With GGA-PBEsol, we obtain for Mn5Fe2Ni7 (space group P4/mmm) a lattice constant a of 2.923 Å, a lattice constant c of 18.98 Å, a density of 8.159 g/cm³ and a mean distance to the nearest neighbour of 2.467 Å.
Calculations on Al₆As₅Sb (space group P3m1, no. 156) with r²SCAN yield a lattice constant a of 4.073 Å, a lattice constant c of 19.98 Å, a density of 3.809 g/cm³ and a mean distance to the nearest neighbour of 2.472 Å.
Calculations on SrAgCu₂ (space group R3̄m, no. 166) with r²SCAN yield a lattice constant a of 4.390 Å, a lattice constant c of 15.62 Å, a density of 6.164 g/cm³ and a mean distance to the nearest neighbour of 2.672 Å.
Calculations on MgAu₂Sn (space group Fm3̄m, no. 225) with r²SCAN yield a lattice constant a of 6.768 Å, a density of 11.51 g/cm³, a mean distance to the nearest neighbour of 2.931 Å and a shortest distance between two atoms of 2.931 Å.
Calculations on Pb₄S₃Te (space group C2/m, no. 12) with r²SCAN yield a lattice constant a of 14.35 Å, a lattice constant b of 4.323 Å, a lattice constant c of 7.467 Å, a density of 7.657 g/cm³, a mean distance to the nearest neighbour of 3.021 Å and a β of the conventional cell of 99.78 °.
Calculations on BiAsSe (space group C2/m) (at 1.5 GPa) with r2SCAN+D3(BJ) yield a lattice constant a of 5.684 Å, a lattice constant b of 5.628 Å, a lattice constant c of 9.948 Å, a density of 7.574 g/cm³, a mean distance to the nearest neighbour of 2.682 Å and a shortest distance from As to its first shell of neighbours of 2.453 Å.
When BaCN2 (orthorhombic, Pn21a or Pnma) is measured, the density is 3.11 g/cm³ (single crystal, X-ray density, X-ray diffraction). Calculations on barium carbodiimide (BaCN₂) (space group C2/m, no. 12) with GGA-PBEsol yield a lattice constant a of 7.366 Å, a lattice constant b of 4.253 Å, a lattice constant c of 5.640 Å, a density of 3.702 g/cm³, a mean distance to the nearest neighbour of 1.624 Å and a mean distance from Ba to its 6 nearest neighbours of 2.778 Å.
With GGA-PBEsol, we obtain for CdCoCu4O6 (space group Pmm2) (remark: not the ground state; doubtful) a lattice constant a of 3.887 Å, a lattice constant c of 3.424 Å and a mean distance from the Co site to its 6 nearest neighbours of 2.172 Å.
With r2SCAN+D3(BJ), we obtain for CTe2 (space group P42/mnm) (at 4 GPa) a lattice constant a of 6.357 Å, a lattice constant c of 4.155 Å, a density of 5.285 g/cm³, a mean distance to the nearest neighbour of 1.902 Å, a shortest distance from C to its first shell of neighbours of 1.902 Å and a longest distance from C to its first shell of neighbours of 1.902 Å.
Calculations on Hf₃PtSe₈ (space group P3̄m1, no. 164) with r2SCAN+D3(BJ) yield a lattice constant a of 3.732 Å, a lattice constant c of 24.08 Å, a density of 7.786 g/cm³ and a mean distance to the nearest neighbour of 2.623 Å.
When Pt3Te4 (R-3m) at ambient pressure is measured, a = 3.988, c = 35.39 Å (diffraction). Calculations on mitrofanovite Pt₃Te₄ (at 2 GPa) with r²SCAN yield a lattice constant a of 3.992 Å, a lattice constant c of 35.70 Å, a density of 11.08 g/cm³, a mean distance to the nearest neighbour of 2.640 Å, a shortest distance from Pt to its first shell of neighbours of 2.605 Å and a longest distance from Pt to its first shell of neighbours of 2.731 Å.
Calculations on HfZrN₂O (space group I4mm, no. 107) (at 12 GPa) with r²SCAN yield a lattice constant a of 3.896 Å, a lattice constant c of 10.82 Å, a density of 6.345 g/cm³, a mean distance to the nearest neighbour of 1.986 Å, a shortest distance from O to its first shell of neighbours of 1.909 Å and a longest distance from O to its first shell of neighbours of 1.926 Å.
With r2SCAN+rVV10, we obtain for NbPt₄S₆Se₄ (space group P3m1, no. 156) (uniaxial strain ∥ [112̄0]: +2.4%) a lattice constant a of 3.586 Å, a lattice constant c of 26.86 Å, a density of 7.559 g/cm³, a mean distance to the nearest neighbour of 2.448 Å, a shortest distance from S to its first shell of neighbours of 2.391 Å and a longest distance from S to its first shell of neighbours of 2.519 Å.
Calculations on Na_Li (site 1 of 2) in wurtz-kesterite Li₂ZnSnS₄ (sublattice concentration 1/8) with r²SCAN yield a lattice constant a of 6.424 Å, a lattice constant b of 6.751 Å, a lattice constant c of 10.33 Å, a mean distance from the doped site to its 4 nearest neighbours of 2.667 Å and a change in volume per atom of 2.312 %.
With r²SCAN, we obtain for Sr₂CaGa₂P₄ (space group P1, no. 1) (uniaxial strain ∥ [100]: +1.5%) a lattice constant a of 6.691 Å, a lattice constant b of 8.178 Å, a lattice constant c of 8.226 Å, a density of 3.640 g/cm³, a mean distance to the nearest neighbour of 2.579 Å and a shortest distance from Ga to its first shell of neighbours of 2.368 Å.
With r²SCAN, we obtain for Sc₂GaN₃ (space group Immm, no. 71) a lattice constant a of 3.125 Å, a lattice constant b of 4.492 Å, a lattice constant c of 9.280 Å, a density of 5.140 g/cm³, a mean distance to the nearest neighbour of 2.177 Å and a shortest distance from Ga to its first shell of neighbours of 2.161 Å.